KLi5Se3 in Amm2; HSE06; calculated band gap: 3.7 eV
monoclinic LiCuF4 in No. 14; r2SCAN; calculated band gap: 1.3 eV
Pb2O(SO4) in C2/m; HSE06; calculated band gap: 4.2 eV
tetragonal EuScSb in No. 139; r²SCAN+rVV10; calculated band gap: 0.0 eV
cubic ScNb3C4 in No. 221; r2SCAN; calculated band gap: 0.0 eV
LaGeI in P-3m1; PBE; calculated band gap: 0.0 eV
KCu2I3 in Cmc21; HSE06; calculated band gap: 3.0 eV
MgThF6 in R-3; r2SCAN; calculated band gap: 7.6 eV
tetragonal Zn2SeTe in No. 115, (001) plane strained biaxially by -3.6%; r²SCAN+D4; calculated band gap: 1.5 eV; vs measured: unstrained ZnSe0.5Te0.5 (alloy, F-43m): band gap 2.12 eV
Li2TiSiO5 in P4/nmm; HSE06; calculated band gap: 5.3 eV
orthorhombic LiSr2NiN2 in No. 47; HSE06; calculated band gap: 0.0 eV
tetragonal Sc2InN3 in No. 139; r²SCAN+rVV10; calculated band gap: 0.9 eV
orthorhombic yttrium(III) telluride in No. 70; HSE06; calculated band gap: 1.3 eV
cubic Ba2PdZrO6 in No. 225; HSE06; calculated band gap: 2.8 eV
hexagonal barium titanate in No. 194; r2SCAN; calculated band gap: 2.2 eV; vs measured: BaTiO3 (P4mm): band gap 3.3 eV (n-type)
Rb2(NO2)Br in C2; r2SCAN; calculated band gap: 3.1 eV
monoclinic thorium selenite in No. 15; HSE06; calculated band gap: 6.0 eV
rhombohedral lanthanum oxyiodide in No. 166; HSE06; calculated band gap: 3.3 eV; vs measured: LaOI (P4/nmm): band gap 4.82 eV (powder, diffuse reflectance)
rhombohedral iron oxyhydroxide in No. 160; r2SCAN; calculated band gap: 1.6 eV
cubic Rb2CaSnF6 in No. 225; r²SCAN+rVV10; calculated band gap: 4.3 eV
rhombohedral NaLiNb2O6 in No. 146, (0001) plane strained biaxially by +2%; PBE0@PBE; calculated band gap: 5.7 eV
alpha-lead(II) oxide; r²SCAN+D3(BJ); calculated band gap: 1.5 eV; vs measured: band gap 1.9 eV (tetragonal alpha-PbO, optical measurement)
alpha-germanium telluride; HSEsol; calculated band gap: 0.8 eV; vs measured: optical gap 0.8 eV (crystalline, approximate absorption edge, probably Burstein-shifted above the true gap)
γ-titanium aluminide, at 2 GPa; PBE; calculated band gap: 0.0 eV; vs measured: TiAl (phase not stated) at ambient pressure: band gap 0 eV (metallic, no gap)
hexagonal MnMo2O7 in No. 187; r2SCAN; calculated band gap: 2.2 eV
cubic beryllium selenide in No. 216, using the BeS cell parameters; HSE06@PBE; calculated band gap: 3.0 eV; vs measured: unstrained BeSe (adamantine, F-43m): band gap 4.3 eV (300 K)
tetragonal Ge5C in No. 119; PBEsol; calculated band gap: 0.0 eV
cubic Ba4Cl5F3 in No. 215; PBE0@PBE; calculated band gap: 7.6 eV
Rb2KCrO4 in C2/m; r²SCAN+U; calculated band gap: 0.5 eV
monoclinic Mg2AlTaN4 in No. 13; HSE06; calculated band gap: 2.6 eV
B2 potassium iodide; HSE06; calculated band gap: 4.4 eV; vs measured: KI (rocksalt, Fm-3m): band gap 6.2 eV
tetragonal Cu4TiSe4 in No. 111; r2SCAN; calculated band gap: 0.8 eV; vs measured: Cu4TiSe4 (cubic, sulvanite-related 2x2x2 superstructure, F-43c): band gap 1.15 eV (film, spectroscopic ellipsometry)